When Ge4MgRb2 [F-43m] is calculated with r²SCAN, the total magnetic moment per atom is 0.00 μ_B/atom. When AlCsTe2 [I4/mcm] is calculated with r2SCAN+rVV10, the ρ is 4.72 g/cm3, the formation energy ΔE_cp relative to the most competing phases is 20 meV/atom and the cohesive energy E_c is 3.36 eV/atom. We ran r²SCAN on face-centered cubic Pd (at 8 GPa) and found that its volume is 14.4 Å³/atom. Experimentally, Pd (Fm-3m) at ambient pressure has a volume of 14.75 Å³/atom (diffraction). We ran PBE+D3(BJ) on a two-dimensional (2D) nanosheet of 2H-S2Sn [P-3m1] (2 layers) and found that its cleavage energy is 0.33 J/m². We ran r2SCAN+rVV10 on Ag3Br4Na [Pm-3m] and found that its largest principal effective mass of holes is 0.77 m0, its separation ΔE between the top valence band and the next lower band at the hole band edge is 0.00 eV, its smallest vertical gap to the next band up among states near the conduction band edge is 0.74 eV, its minimum splitting between the top two valence bands near the VBM is 0.00 eV, its m*_max (electrons and holes, all directions) is 0.77 m0 and its DOS effective mass (electron or hole, whichever is larger) is 2.56 m0. When AlTe2Tl [Immm] is calculated with r2SCAN+rVV10, the ρ is 6.08 g/cm3 and the cohesive energy E_c is 3.25 eV/atom. We ran a learned potential, which relaxed it where DFT didn't on C4Li3Nb2Sc3 [P-3m1] and found that its MLIP-relaxed volume is 15.34 Å³/atom, its ML-potential formation energy at its own relaxed geometry is -0.514 eV/atom and its energy above the convex hull after relaxation with a machine-learned potential alone is 39 meV/atom. When the SiO2(0.7 nm)/HfO2(2.4 nm)/TiN structure whose capping, contact and second planes respectively contain 1 Sc, 4 W and 2 O atoms is calculated with r2SCAN, the V_T is 0.139 V, the log10 gate leakage is -5.83 A/cm², the channel sheet carrier density is 7.84 10¹²/cm² and the effective work function is 4.35 eV. We ran r²SCAN on N3SiTm4 [P63/mmc] and found that its ρ is 9.87 g/cm3 and its total density of states (TDOS) at E_F is 0.128 per eV per atom. We ran r2SCAN+rVV10 on Ag3BrI2 [I4/mmm] and found that its total magnetic moment per atom is 0.00 μ_B/atom. When CsI3 [Pnma] is calculated with r²SCAN, the ρ is 4.27 g/cm3 and the cohesive energy E_c is 2.07 eV/atom. Experiment gives it a density of 4.47 g/cm³. We ran PBEsol on BeOs2 [I4/mcm] and found that its ρ is 18.41 g/cm3 and its total density of states (TDOS) at E_F is 0.74 per eV per atom.